Laboratory data

| composition | value [J/(mol K)], experimental |
|---|---|
| ZrV2 (Fd-3m): Entropy of the low-temperature structural transition of the cubic Laves phase V2Hf(1-x)Zr(x), given as a positive magnitude, for alloys on the ZrV2 side (x above about 0.4, so less than about 60% of the Zr replaced by Hf); it drops to about 2 J/(mol K) once more than about 70% of the Zr is replaced | 5.5 |